DFT results

crystal	space group	method	result	measured
RuPt	#59	PBEsol+DMFT	linear specific heat coefficient γ 4.996 mJ/(mol K²)	-
MgZn13	Fm-3c	r²SCAN	energy above the ground-state hull 29 meV/atom; energy of cohesion 1.50 eV per atom; DOS at the Fermi level 0.12 per eV per atom; band-structure Sommerfeld coefficient γ<sub>band</sub> 3.9 mJ/(mol K²); density 6.70 g/cc	-
Ba<sub>6</sub>Ag<sub>3</sub>Au	#11	r²SCAN	energy above the ground-state hull 46 meV/atom; energy of cohesion 2.71 eV per atom; DOS at the Fermi level 0.67 per eV per atom; band-structure Sommerfeld coefficient γ<sub>band</sub> 15.8 mJ/(mol K²); density 5.22 g/cc; DFT+SOC formation energy -0.287 eV per atom	-
Ti<sub>3</sub>O	#163	r²SCAN	vibrational entropy at 50 K 2.4 J/(mol K); vibrational entropy at 100 K 15.2 J/(mol K); vibrational entropy at 200 K 51.2 J/(mol K); vibrational entropy at 298 K 81.6 J/(mol K); vibrational entropy at 600 K 145.2 J/(mol K); vibrational entropy at 1000 K 194.4 J/(mol K)	-
CaPd<sub>2</sub>Ga<sub>3</sub>	#191	GGA-PBEsol	standard entropy at 298.15 K 232.14 J/(mol K)	-
Mg<sub>2</sub>TiGa	#123	r²SCAN	energy above the ground-state hull 85 meV/atom; energy of cohesion 2.91 eV per atom; DOS at the Fermi level 0.22 per eV per atom; band-structure Sommerfeld coefficient γ<sub>band</sub> 2.04 mJ/(mol K²); density 3.84 g/cc	-
Sc<sub>3</sub>Pt<sub>2</sub>In<sub>3</sub>	#189	r²SCAN	energy above the ground-state hull 0.0 meV/atom; energy of cohesion 4.79 eV per atom; DOS at the Fermi level 0.56 per eV per atom; band-structure Sommerfeld coefficient γ<sub>band</sub> 10.48 mJ/(mol K²); density 8.92 g/cc; DFT+SOC formation energy -0.953 eV per atom	-
Hf<sub>2</sub>ZrNb	#123	r²SCAN	energy above the ground-state hull 126 meV/atom; energy of cohesion 6.10 eV per atom; DOS at the Fermi level 1.42 per eV per atom; band-structure Sommerfeld coefficient γ<sub>band</sub> 13.40 mJ/(mol K²); density 10.48 g/cc; DFT+SOC formation energy 0.110 eV per atom	-
TiMn3Rh4	P4/mmm	r²SCAN	energy above the ground-state hull 27 meV/atom; energy of cohesion 5.11 eV per atom; DOS at the Fermi level 0.51 per eV per atom; band-structure Sommerfeld coefficient γ<sub>band</sub> 9.68 mJ/(mol K²); density 9.12 g/cc	-
Ta<sub>2</sub>CoB<sub>2</sub>	#71	PBEsol+DMFT at 600 K with a fixed double counting	spectral weight on magnetic ions normalised to the total at the poorer edge of the DMFT energy gap, assigned 0 if there is no gap or a broad band sets it 0.00 %; electronic heat capacity coefficient by DMFT 7.75 mJ/(mol K²)	-
hexagonal close-packed Ir	-	PET-OMAD-S (machine-learned potential)	lowest q = 0 optical phonon frequency ν<sub>opt</sub> (minus sign if imaginary) 126.9 cm⁻¹; average linear thermal expansion coefficient at room temperature 8.138 ×10⁻⁶ K⁻¹; CTE perpendicular to c at room temperature 8.596 ×10⁻⁶ K⁻¹; α<sub>c</sub> at room temperature 7.222 ×10⁻⁶ K⁻¹; overall Grueneisen parameter (T = 300 K) 3.113; C<sub>p</sub> at room temperature 24.49 J/(mol K)	Ir (Fm-3m): linear thermal expansion coefficient 6.41 10⁻⁶/K (293 K), linear thermal expansion coefficient 6.4 10⁻⁶/K (298 K, CRC Handbook value), Grüneisen parameter 1.97, heat capacity 25.1 J/(mol K) (273 to 373 K, mean over range); Ir (fcc, Fm-3m): linear thermal expansion coefficient 6.5 10⁻⁶/K (293 to 373 K)
Ni<sub>14</sub>PdCu	#38	r²SCAN	energy above the ground-state hull 58 meV/atom; energy of cohesion 4.53 eV per atom; DOS at the Fermi level 1.13 per eV per atom; band-structure Sommerfeld coefficient γ<sub>band</sub> 42.6 mJ/(mol K²); density 9.40 g/cc	-
La<sub>2</sub>MnPd<sub>3</sub>Ge<sub>4</sub>	#115	r²SCAN	energy above the ground-state hull 19 meV/atom; energy of cohesion 4.71 eV per atom; DOS at the Fermi level 0.41 per eV per atom; band-structure Sommerfeld coefficient γ<sub>band</sub> 9.8 mJ/(mol K²); density 7.97 g/cc	-
MnNi<sub>9</sub>Sn<sub>2</sub>	#123	r²SCAN	energy above the ground-state hull 22 meV/atom; energy of cohesion 4.44 eV per atom; DOS at the Fermi level 0.64 per eV per atom; band-structure Sommerfeld coefficient γ<sub>band</sub> 18.1 mJ/(mol K²); density 9.36 g/cc; DFT+SOC formation energy -0.135 eV per atom	-
InGeTe<sub>3</sub>	#162	r2SCAN+rVV10	isochoric heat capacity C<sub>V</sub> at T = 50 K 63.5 J/(mol K); isochoric heat capacity C<sub>V</sub> at T = 100 K 97.5 J/(mol K); isochoric heat capacity C<sub>V</sub> at T = 200 K 116.0 J/(mol K); isochoric heat capacity C<sub>V</sub> at T = 298 K 120.5 J/(mol K); isochoric heat capacity C<sub>V</sub> at T = 600 K 123.5 J/(mol K); isochoric heat capacity C<sub>V</sub> at T = 1000 K 124.5 J/(mol K)	-
Y<sub>2</sub>ZrAs<sub>3</sub>	#139	r²SCAN	lowest q = 0 optical phonon frequency ν<sub>opt</sub> (minus sign if imaginary) 84.94 cm⁻¹; average linear thermal expansion coefficient at room temperature 10.19 ×10⁻⁶ K⁻¹; overall Grueneisen parameter (T = 300 K) 1.678; C<sub>p</sub> at room temperature 145.62 J/(mol K); standard entropy at 298.15 K 207.78 J/(mol K)	-
Sc<sub>8</sub>Ru<sub>2</sub>Al	#44	r²SCAN	energy above the ground-state hull 44 meV/atom; energy of cohesion 4.74 eV per atom; DOS at the Fermi level 0.71 per eV per atom; band-structure Sommerfeld coefficient γ<sub>band</sub> 18.5 mJ/(mol K²); density 4.26 g/cc	-
Mo<sub>3</sub>MnB<sub>3</sub>	#63	r²SCAN	energy above the ground-state hull 53 meV/atom; energy of cohesion 5.98 eV per atom; DOS at the Fermi level 0.41 per eV per atom; band-structure Sommerfeld coefficient γ<sub>band</sub> 6.72 mJ/(mol K²); density 8.51 g/cc	-
stannite-type Cu<sub>2</sub>HgGeS<sub>4</sub>	-	r²SCAN	equilibrium volume at room temperature 20.12 A^3/atom; density ρ at room temperature 5.45 g/cc; static bulk modulus B<sub>0</sub> 77 GPa; bulk modulus at 0 K 75 GPa; bulk modulus at room temperature 73 GPa; C<sub>p</sub>(300 K) 184.8 J/(mol K)	volume 19.84 Å³/atom (diffraction), density 5.53 g/cm³ (stannite, 300 K, X-ray)
Ga1 Pd2 U1	Pnma	r²SCAN	energy above the ground-state hull 2 meV/atom; energy of cohesion 4.74 eV per atom; DOS at the Fermi level 0.56 per eV per atom; band-structure Sommerfeld coefficient γ<sub>band</sub> 5.32 mJ/(mol K²); density 11.49 g/cc; DFT+SOC formation energy -0.612 eV per atom	Sommerfeld coefficient 172 mJ/(mol K²) (YPd2Si type, low-temperature C/T, lowest T or extrapolated to 0 K)
La<sub>2</sub>Ni<sub>2</sub>Zn	#71	r²SCAN	energy above the ground-state hull 3 meV/atom; energy of cohesion 4.05 eV per atom; DOS at the Fermi level 0.77 per eV per atom; band-structure Sommerfeld coefficient γ<sub>band</sub> 9.10 mJ/(mol K²); density 7.52 g/cc	-
MnVO<sub>3</sub>	#2	r2SCAN+U	isochoric heat capacity C<sub>V</sub> at T = 50 K 10.0 J/(mol K); isochoric heat capacity C<sub>V</sub> at T = 100 K 35.0 J/(mol K); isochoric heat capacity C<sub>V</sub> at T = 200 K 75.0 J/(mol K); isochoric heat capacity C<sub>V</sub> at T = 298 K 95.5 J/(mol K); isochoric heat capacity C<sub>V</sub> at T = 600 K 116.0 J/(mol K); isochoric heat capacity C<sub>V</sub> at T = 1000 K 121.5 J/(mol K)	-
PdPb	P63/mmc	r2SCAN, quasi-harmonic to first order, at constant pressure, with the electrons' part, if any	C<sub>P</sub> (r²SCAN, T = 300 K) 51.0 J/(mol K)	-
MgFeGe	Pnma	r²SCAN	energy above the ground-state hull 104 meV/atom; energy of cohesion 3.52 eV per atom; DOS at the Fermi level 0.29 per eV per atom; band-structure Sommerfeld coefficient γ<sub>band</sub> 2.10 mJ/(mol K²); density 5.20 g/cc	-
Ba<sub>3</sub>SrTi<sub>4</sub>O<sub>10</sub>	#139	PBEsol+DMFT	linear specific heat coefficient γ 33.66 mJ/(mol K²)	-
Cr6O	P-31m	PBEsol+DMFT	linear specific heat coefficient γ 23.835 mJ/(mol K²)	-
LaIrPtAl<sub>5</sub>	#44	r²SCAN	energy above the ground-state hull 33 meV/atom; energy of cohesion 5.26 eV per atom; DOS at the Fermi level 0.31 per eV per atom; band-structure Sommerfeld coefficient γ<sub>band</sub> 5.84 mJ/(mol K²); density 7.36 g/cc; DFT+SOC formation energy -0.915 eV per atom	-
B19 VPt	#51	r²SCAN	energy above the ground-state hull 0.0 meV/atom; energy of cohesion 5.85 eV per atom; DOS at the Fermi level 0.48 per eV per atom; band-structure Sommerfeld coefficient γ<sub>band</sub> 2.26 mJ/(mol K²); density 14.25 g/cc; DFT+SOC formation energy -0.674 eV per atom	-
NiAuIn	#216	PBEsol+DMFT	linear specific heat coefficient γ 4.761 mJ/(mol K²)	-
Au1 N1 Ni3	Pm-3m	PBEsol+DMFT	linear specific heat coefficient γ 34.975 mJ/(mol K²)	-
Mg<sub>2</sub>Au<sub>4</sub>ZnAl	#166	r²SCAN	energy above the ground-state hull 22 meV/atom; energy of cohesion 3.23 eV per atom; DOS at the Fermi level 0.26 per eV per atom; band-structure Sommerfeld coefficient γ<sub>band</sub> 4.80 mJ/(mol K²); density 11.65 g/cc; DFT+SOC formation energy -0.470 eV per atom	-
BaYAgSe<sub>3</sub>	#63	r²SCAN	lowest q = 0 optical phonon frequency ν<sub>opt</sub> (minus sign if imaginary) 46.46 cm⁻¹; average linear thermal expansion coefficient at room temperature 16.41 ×10⁻⁶ K⁻¹; overall Grueneisen parameter (T = 300 K) 1.579; C<sub>p</sub> at room temperature 148.74 J/(mol K); standard entropy at 298.15 K 256.02 J/(mol K)	-